Computed values

orthorhombic PdS2; RPBE (remark: it relaxed far from the starting structure); volume: 31 Å³ per atom [experiment: volume 18.99 Å³/atom (diffraction)]
CdNb2O6 in Pbcn; r2SCAN; volume: 12 Å³ per atom
Ta2CrIr in P4/mmm, ε_biax = -1.2% in the (001) plane; LAK; volume: 16 Å³ per atom
Au2AgZn in Cmmm; HSE06; volume: 17 Å³ per atom
C17H14Cl2N2O2 in P-1; r²SCAN+rVV10; volume: 10 Å³ per atom
Y3Ru4Al12 in P6_3/mmc; r2SCAN; volume: 17 Å³ per atom
CsGeTaS5 in P-1, 2 GPa; PBEsol; volume: 23 Å³ per atom
Ag3SnCl7 in Cm; r²SCAN+rVV10; volume: 24 Å³ per atom
ordered Hg0.5Zn0.5Te in Pmc2_1; PET-OMat-S (machine-learned potential); volume: 33 Å³ per atom
AmP3O9 in C222_1; r2SCAN; volume: 13 Å³ per atom
ZrTi12Sn3 in Pmmm; r2SCAN; volume: 18 Å³ per atom
PrGdOs2P2O2 in P4mm; r2SCAN; volume: 17 Å³ per atom
rock-salt CoO in Fm-3m; PBE+D3 (remark: D3 may have made this false); volume: 10 Å³ per atom [experiment: volume 9.65 Å³/atom (diffraction)]
Mn2VTe5 in P-1; r²SCAN+rVV10; volume: 27 Å³ per atom
LaSc5 in Cm; r2SCAN; volume: 27 Å³ per atom
SrNb2O5 in Cmmm; r2SCAN; volume: 12 Å³ per atom